Simulation summary

We ran GGA-PBEsol on Sc2FeGaC [P4/mmm] (remark: without LO-TO splitting) and found that its highest phonon wavenumber at q = 0 (without LO–TO splitting) is 804 cm⁻¹.
We ran LDA on tetragonal NbAs (niobium monoarsenide) [I4₁md] (sheared by +3.6% between the [100] and [001] axes) (remark: without LO-TO splitting) and found that its highest phonon wavenumber at q = 0 (without LO–TO splitting) is 283 cm⁻¹. Experiment gives NbAs (I41md) a highest zone-centre phonon of 268 cm⁻¹ (at room temperature, by Raman spectroscopy, on a single crystal).
We ran GGA-PBEsol on rhombohedral Cd₅MgTe₆ [R3] (remark: without LO-TO splitting) and found that its highest phonon wavenumber at q = 0 (without LO–TO splitting) is 241 cm⁻¹.
When tetragonal CdAuAgSiS₄ [I4̄] is calculated with r²SCAN (remark: without LO-TO splitting), the highest phonon wavenumber at q = 0 (without LO–TO splitting) is 494 cm⁻¹.
We ran r²SCAN+rVV10 on hexagonal GeI₂ (germanium(II) iodide) [P6₃mc] (remark: without LO-TO splitting) and found that its highest phonon wavenumber at q = 0 (without LO–TO splitting) is 189 cm⁻¹.
We ran r²SCAN+D3(BJ) on C10H8Br2Cl2N2Pt [P-1] (at 1 GPa) (remark: without LO-TO splitting) and found that its highest phonon wavenumber at q = 0 (without LO–TO splitting) is 3223 cm⁻¹.
We ran rVV10 on rhombohedral Zr₃S₂Se₄ [R3] (at p = 1 GPa) (remark: without LO-TO splitting) and found that its highest phonon wavenumber at q = 0 (without LO–TO splitting) is 293 cm⁻¹.
When Cr3W5 [Im-3m] is calculated with r²SCAN (remark: without LO-TO splitting), the highest phonon wavenumber at q = 0 (without LO–TO splitting) is 305 cm⁻¹.
When rhombohedral Sr₈BaAs₆ [R3̄] is calculated with r²SCAN+rVV10 (remark: has imaginary modes; without LO-TO splitting), the highest phonon wavenumber at q = 0 (without LO–TO splitting) is 166 cm⁻¹.
We ran GGA-PBEsol on tetragonal AgLuSe₂ [P4̄2₁m] (remark: without LO-TO splitting) and found that its highest phonon wavenumber at q = 0 (without LO–TO splitting) is 198 cm⁻¹.
When KLiO [Cmce] is calculated with GGA-PBEsol (remark: without LO-TO splitting), the highest phonon wavenumber at q = 0 (without LO–TO splitting) is 673 cm⁻¹.
We ran HSE06 on tetragonal IrMo₂Si₃ [P4/mmm] (ε_biax = +1% in the (110) plane) (remark: without LO-TO splitting) and found that its highest phonon wavenumber at q = 0 (without LO–TO splitting) is 375 cm⁻¹.
We ran r²SCANh on trigonal Mg₃P₂ (trimagnesium diphosphide) [P3̄m1] (remark: without LO-TO splitting) and found that its highest phonon wavenumber at q = 0 (without LO–TO splitting) is 347 cm⁻¹.
When TiW6Ga [Amm2] is calculated with GGA-PBEsol (remark: without LO-TO splitting), the highest phonon wavenumber at q = 0 (without LO–TO splitting) is 280 cm⁻¹.
We ran r²SCAN on tetragonal Al₆Co₄NbTa [I4/mmm] (ε_biax = +1% in the (100) plane) (remark: without LO-TO splitting) and found that its highest phonon wavenumber at q = 0 (without LO–TO splitting) is 398 cm⁻¹.
We ran vdW-DF-cx on tetragonal GaZnAu₂La [I4̄m2] (remark: doubtful: it relaxed to a cell whose proportions differ from the given one's by over 8%; without LO-TO splitting) and found that its highest phonon wavenumber at q = 0 (without LO–TO splitting) is 183 cm⁻¹.
We ran MACE-MPA-0+D3(BJ) (machine-learned potential) on cubic GeF₄ (tetrafluorogermane) [I4̄3m] (at p = 3 GPa) (remark: without LO-TO splitting) and found that its highest phonon wavenumber at q = 0 (without LO–TO splitting) is 688 cm⁻¹.
We ran r²SCAN+U on CrSbO4 [Cmmm] (remark: without LO-TO splitting) and found that its highest phonon wavenumber at q = 0 (without LO–TO splitting) is 781 cm⁻¹.
We ran rVV10 on trigonal Mo₂Ti₂S₅Te₃ [P3m1] (+2.25% strain along [11̄00], no Poisson relaxation) (remark: without LO-TO splitting) and found that its highest phonon wavenumber at q = 0 (without LO–TO splitting) is 397 cm⁻¹.
When Eu2GeS4 [P21] is calculated with r²SCAN (remark: without LO-TO splitting), the highest phonon wavenumber at q = 0 (without LO–TO splitting) is 399 cm⁻¹.
We ran HISS+SOC on tetragonal AlIn₄CuSe₈ [P4̄2m] (remark: without LO-TO splitting) and found that its highest phonon wavenumber at q = 0 (without LO–TO splitting) is 376 cm⁻¹.
We ran r²SCAN on rhombohedral chromic sulfide (remark: without LO-TO splitting) and found that its highest phonon wavenumber at q = 0 (without LO–TO splitting) is 364 cm⁻¹. In the lab, Cr2S3 (R-3) shows a highest zone-centre phonon of 363.5 cm⁻¹ (powder, Raman).
We ran r²SCAN+rVV10 on trigonal Ba₃Te₂Se [P3̄m1] (remark: without LO-TO splitting) and found that its highest phonon wavenumber at q = 0 (without LO–TO splitting) is 141 cm⁻¹.
When tetragonal WTi₂P₂ [P4/mbm] is calculated with HSE06 (remark: without LO-TO splitting), the highest phonon wavenumber at q = 0 (without LO–TO splitting) is 420 cm⁻¹.